DFT results

Task: estimate the DFT-r2SCAN result for orthorhombic RbMoO6I (space group Pna21).
Answer: cell volume per atom 16.4 Å³ per atom

Q: What does r2SCAN+rVV10 give for monoclinic SnH2B2O5 (space group Cm)?
A: The net magnetization is 0.00 Bohr magnetons per atom.

Q: What does DD-r2SCANH with spin-orbit coupling give for baddeleyite-type NbON (space group P21/c)?
A: The theoretical VBM–CBM gap is 2.63 eV.
Experiment gives NbON (P21/c) an optical gap of 2.1 eV (at an unstated temperature, on a film).

Task: estimate the DFT (LDA) result for tetragonal ordered In0.5Ga0.5Se (space group P4/ncc) (remark: doubtful: it includes the strain energy of another functional's geometry).
Answer: ΔE (vs. P-6m2 phase) 4.25 meV atom⁻¹

Task: estimate the r2SCAN+rVV10 result for HgAlS2 (space group Pbam).
Answer: ΔH_f -0.84 eV atom⁻¹

Q: What does GW (G₀W₀@LDA) give for B1 MgSe (external pressure of 4.5 GPa)?
A: The theoretical VBM–CBM gap is 2.86 eV.
Experimentally, MgSe (zinc blende, F-43m) at ambient pressure has a band gap of 4.05 eV (300 K).

Task: estimate the DFT-HSE06 result for tetragonal ordered GaSb0.5As0.5 (space group I-42d).
Answer: theoretical VBM–CBM gap 1.07 eV
Experimentally, GaSb0.5As0.5 (alloy, F-43m) has a band gap of 0.81 eV.

Q: What does DFT (LDA) give for a nanosheet of 4H-SnS2 (layer count 2)?
A: The surface ionization energy is 6.87 eV.
In the lab, SnS2 (P-3m1) shows a surface ionisation energy of 6.44 eV (single crystal, 300 K, slight surface contamination, possible band bending, XPS).

Q: What does r2SCAN+U give for rhombohedral Fe3BiO6 (space group R3)?
A: The net magnetization is 0.50 Bohr magnetons per atom.

Task: estimate the DD-RSH-CAM with spin-orbit coupling result for orthorhombic SnSr4Te5 (space group Imm2).
Answer: theoretical VBM–CBM gap 1.31 eV

Task: estimate the DFT-PBE result for monoclinic MgScO4B (space group Cm).
Answer: volumetric mass density 3.27 g/cm^3, formation energy with respect to competing phases 13 meV atom⁻¹ and E_coh 6.42 eV atom⁻¹
In the lab, MgScO4B (warwickite, Pnma) shows a density of 3.325 g/cm³ (X-ray diffraction).

Q: What does optB86b-vdW give for monoclinic ZrICl4 (space group C2/c)?
A: The cell volume per atom is 31.2 Å³ per atom.

Task: estimate the DFT-r2SCAN result for tetragonal Zr4GdC5 (space group P4/nmm).
Answer: B_0 188 GPa

Q: What does DFT-r2SCAN give for tetragonal Au3Ca2 (space group I4/mmm)?
A: The volumetric mass density is 10.01 g/cm^3, the formation energy with respect to competing phases is 56 meV atom⁻¹, the E_coh is 3.64 eV atom⁻¹ and the DOS at the Fermi level is 0.42 per eV per atom.

Task: estimate the DFT-r2SCAN result for cubic VZrF6 (space group Fm-3m).
Answer: volumetric mass density 3.15 g/cm^3, formation energy with respect to competing phases -1 meV atom⁻¹ and E_coh 5.62 eV atom⁻¹

Q: What does DFT-r2SCAN give for Fe2P (space group P-62m)?
A: The maximum local magnetic moment is 2.46 Bohr magnetons, the μ_0M is 1.11 T and the absolute value of the spin polarization at E_F is 63 %.
In experiments on it, the ordered moment is 0.92 μB (single crystal, for Fe, 77 K, polarized neutron diffraction at liquid-nitrogen temperature) and the saturation moment per atom is 0.98 μB (single crystal, 4.2 K, magnetization along the principal axes).

Q: What does r2SCAN+U give for RbCr2F6 (space group P212121)?
A: The ΔH_f is -2.93 eV atom⁻¹.

Q: What does DFT-HSE06 give for monoclinic Hg3Tl2S4 (space group C2)?
A: The theoretical smallest direct band-gap energy E_g,dir is 2.28 eV.

Task: estimate the r2SCAN+U result for orthorhombic CoBr2 (space group Pnnm).
Answer: net magnetization 0.00 Bohr magnetons per atom

Task: estimate the r2SCAN+rVV10 result for tetragonal NaH4BO4 (space group I41/a).
Answer: volumetric mass density 2.22 g/cm^3, formation energy with respect to competing phases 67 meV atom⁻¹ and E_coh 4.40 eV atom⁻¹
As measured, NaH4BO4 (P-1) has a density of 1.91 g/cm³ (293 K).

Task: estimate the HSE06@PBE result for tetragonal AlPO4 (space group I-4) (external pressure of 12 GPa).
Answer: theoretical minimum vertical band gap 8.640 eV

Q: What does DFT-r2SCAN give for rhombohedral MgLi3NCl2 (space group R3m)?
A: The net magnetization is 0.00 Bohr magnetons per atom.

Q: What does DFT-HSE06 give for orthorhombic SnCa3S4 (space group Pmmm)?
A: The theoretical VBM–CBM gap is 1.83 eV.

Task: estimate the PBEsol+DMFT at 600 K result for trigonal TcMnBa2O6 (space group P-3m1) (double counting: following, kelvin: 600).
Answer: magnetic-ion share of the DMFT DOS at the gap edge where that share is smaller (0 if gapless or if a wide band sets the gap) 56 %

Q: What does r2SCAN+U give for orthorhombic Co2As2O7 (space group Amm2)?
A: The cell volume per atom is 13.4 Å³ per atom.
Experiment gives Co2As2O7 (P-1) a volume of 11.81 Å³/atom (295 K, diffraction).

Task: estimate the linear response in PBEsol result for Zr2CS MAX phase.
Answer: electron-phonon coupling constant λ 0.14

Task: estimate the DFT-r2SCAN result for La2SF4 (space group R-3m).
Answer: ΔH_f -4.06 eV atom⁻¹

Task: estimate the DFT-r2SCAN result for rhombohedral ZnCu2NaS3 (space group R3m).
Answer: net magnetization 0.00 Bohr magnetons per atom

Task: estimate the DFT-PBEsol result for a nanosheet of GeSe (in-plane strain: +2%, biaxial).
Answer: E(ε) − E(0) 5.875 meV atom⁻¹ and avg. in-plane σ_2D (tension > 0) 1.245 N/m

Task: estimate the DFT-r2SCAN result for tetragonal AlNi2Si (space group P4/mmm).
Answer: ΔH_f -0.54 eV atom⁻¹

Q: What does DFT-PBE give for Rb2WO4 (space group Fddd)?
A: The net magnetization is 0.00 Bohr magnetons per atom.

Task: estimate the PBE+D3(BJ) result for LiAuGe (space group P63/mmc).
Answer: ΔH_f -0.41 eV atom⁻¹